DFT results

According to r2SCAN, orthorhombic Ru4Ga3Al (space group #47) has a bulk modulus of 226 GPa.

At the r2SCAN+rVV10 level, orthorhombic Ca2InAlSe5 (space group #36) shows a bulk modulus of 46 GPa.

At the PBEsol level, trigonal CaZn2Al2Ge2 (space group #164) shows a bulk modulus of 61 GPa.

At the PET-MAD-S 1.6 (machine-learned potential) level, orthorhombic MgCdZn3Se5 (space group #44) shows a bulk modulus of 55 GPa.

At the r2SCAN+U level, rocksalt nickel oxide shows a bulk modulus of 213 GPa. In experiments on it, the bulk modulus is 185 GPa (from the lattice parameter under pressure).

At the r2SCAN level, hexagonal ZrRhPt (space group #194) shows a bulk modulus of 210 GPa.

At the PET-MAD-S 1.6 (machine-learned potential) level, orthorhombic W3Ru3AgAl (space group #25) (remark: doubtful: the cell is unstable against strain in DFT) shows a bulk modulus of 217 GPa.

According to r2SCAN, rhombohedral CdSbO3 (space group #146) has a bulk modulus of 121 GPa.